formula & space group & case & theory & remark & result & observed \\
\hline
CuF₆Mn & No. 2 & - & r²SCAN+U & - & nearest-neighbour Mn–F distance 1.80 Å; nearest-neighbour Cu–F distance 1.90 Å & - \\
CHI₃ & No. 173 & under an applied pressure of 3 GPa & r²SCAN+D3(BJ) & - & hole conductivity effective mass (directional harmonic mean) 0.602 mₑ & - \\
C₂₀H₁₈N₄O₄ & No. 2 & - & r²SCAN+rVV10 & - & mean atomic volume 8.9 A^3/atom & volume = 9.52 Å³/atom (296 K, diffraction) \\
MgSb2 & Pna21 & - & optPBE-vdW & - & ΔH_f -0.16 eV/atom & - \\
AsC₂Hf₃ & No. 194 & - & r²SCAN & - & absorption cross section per particle volume (C_abs/V) for a small sphere immersed in water, 400 to 700 nm 15 μm²/μm³; absorption cross section per particle volume (C_abs/V) for a small sphere immersed in water, 700 to 1350 nm 7.2 μm²/μm³ & - \\
AlNiY₄ & No. 216 & - & r²SCAN & - & elastic tensor component C11 94.1 GPa; elastic tensor component C12 44.7 GPa; elastic tensor component C44 28.7 GPa & - \\
Ba₂BiS₅Sb & No. 36 & mobile holes (h⁺) & r²SCAN + spin-orbit coupling & The undoped crystal's own electrons and holes change the coefficient by 10 μV/K or more up to 10²⁰ per cm³ at 300 K, up to 10²⁰ at 600 K and up to 10²⁰ at 900 K, and the second set's often at heavier doping and lower temperature too. Those values hang on the gap, and on giving electrons and holes the same relaxation time. r2SCAN can close a real gap. HSE06 gives these bands a gap of 0.22 eV & Seebeck coefficient S at room temperature and doping concentration 1e+18 cm⁻³ 29 uV/K; Seebeck coefficient S at room temperature and doping concentration 1e+19 cm⁻³ 64 uV/K; Seebeck coefficient S at room temperature and doping concentration 1e+20 cm⁻³ 122 uV/K & - \\
Pd2SBr2 & I41/amd & - & r²SCAN+rVV10 & - & nearest-neighbour Pd–S distance 2.28 Å; nearest-neighbour Pd–Br distance 2.48 Å & - \\
GaSb₃SnZn & No. 20 & - & r²SCAN+rVV10 & - & theoretical direct band gap 0.27 eV; theoretical band gap including spin-orbit coupling 0.07 eV & - \\
GdZnAsO & P4/nmm & (100) surface, 5.9 Å film & HSE06 & - & surface electron affinity (EA) 2.91 eV & - \\
Al₂GeO₄ & No. 40 & - & r²SCAN & - & modulus of rigidity 36.2 GPa; Young's modulus 90.7 GPa; Poisson's ratio σ 0.25; ρ 3.29 g/cm³; incompressibility K 58.6 GPa; A^U 1.2 & - \\
CaCo₂O₈P₂ & No. 15 & - & r²SCAN+U & - & J_s 0.22 T & - \\
InSnVCl6 & P312 & - & r²SCAN+U+rVV10 & - & abs(m_spin) on V (SOC) 1.81 Bohr magnetons; total spin magnetization with SOC 2.00 μB per formula unit & - \\
CuO₆RaSi₂ & No. 139 & - & r²SCAN & - & ΔH_f -2.67 eV/atom & - \\
BrClFH₃Si & No. 62 & - & r²SCAN+rVV10 & - & mean atomic volume 17.7 A^3/atom & - \\
D023 MnPd₃ & No. 139 & - & r²SCAN & - & mean atomic volume 14.9 A^3/atom & volume = 14.83 Å³/atom (diffraction) \\
As₃CuGe₂ & No. 9 & - & r²SCAN+rVV10, with faces that a learned potential relaxed and DFT didn't & - & E_form of a 5 nm particle from MLFF-relaxed slabs not re-relaxed in DFT 0.089 eV/atom & - \\
Cl₆KPu₂ & No. 162 & - & r²SCAN+rVV10 & - & mean atomic volume 32.3 A^3/atom & - \\
CsNbO₄Rb₂ & No. 121 & - & PBEsol & - & unit-cell parameter a 6.156 Å; cell length c 10.34 Å; ρ 3.907 g/cm³; mean nearest-neighbour (NN) spacing 2.222 Å & - \\
GeNaSe₃V & No. 11 & - & r²SCAN+rVV10 & - & formation energy relative to the convex hull 35 meV/atom; cohesive energy E_c 3.89 eV/atom; ρ 4.66 g/cm³ & - \\
scheelite-type silver periodate & - & - & PBEsol & - & density of electronic states g(E) within roughly 0.4 eV on either side of the Fermi level 0.453 states/eV per atom; polycrystalline shear modulus in the Voigt-Reuss-Hill approximation 12.62 GPa; Young's modulus (Voigt–Reuss–Hill average) 35.31 GPa; C11 91.69 GPa; C12 51.47 GPa; C13 46.75 GPa & - \\
V12Au3Al & Pmmm & - & r²SCAN & - & maximum spin moment within an atomic sphere 1.22 Bohr magnetons; mean spin-splitting energy over the uppermost 1 eV of the occupied bands 0.026 eV; splitting between spin-up and spin-down bands averaged over the bottom 1 eV of empty states 0.035 eV; maximum spin polarisation of the current 6 % & - \\
TaNb6Pd & I4/mmm & - & r²SCAN+rVV10 & - & mean atomic volume 17.5 A^3/atom & - \\
AuPt₂Zn₄ & No. 65 & (010)-oriented surface, top layer a half-occupied layer of AuZn₂, then Pt & r²SCAN & - & isotropic surface stress f (tensile positive) 2.6 N/m & - \\